DFT results

crystal & space group & system & lab value & theory & average volume per atom [A^3/atom] \\
\hline
Ni$_2$Sn & Fd$\bar{3}$m, cubic & - & - & PBEsol & 13.6 \\
SnPt$_4$S$_3$Se$_7$ & P3m1, trigonal & - & - & HSE06+D3 & 21.1 \\
ordered CdS$_{0.25}$Se$_{0.75}$ & R3m, rhombohedral & (0001) biaxial strain, ε = +2% & - & LDA & 27.3 \\
PbCd7Zn8Se8S8 & P1 & - & - & r2SCAN & 24.3 \\
Hg$_3$PbSe$_4$ & P$\bar{4}$3m, cubic & - & - & r2SCAN & 32.0 \\
C2ClNO & P-1 & - & - & HSE06+D3 & 18.7 \\
Sr2Au3Si & Pmm2 & - & - & HSE06 & 25.0 \\
BaLaAu2Sn2 & P-3m1 & - & - & r2SCAN & 28.9 \\
AcCuTeO$_6$ & P312, trigonal & - & - & r2SCAN & 13.9 \\
C$_7$H$_{12}$ClNO$_3$S & P$\bar{1}$, triclinic & - & - & r2SCAN+rVV10 & 9.7 \\
KNaSi$_2$O$_5$ & P2$_1$/c, monoclinic & - & volume 14.52 Å³/atom (diffraction) & r2SCAN & 13.5 \\
ZnAlAsS & P3m1, trigonal & - & - & r2SCANh & 21.3 \\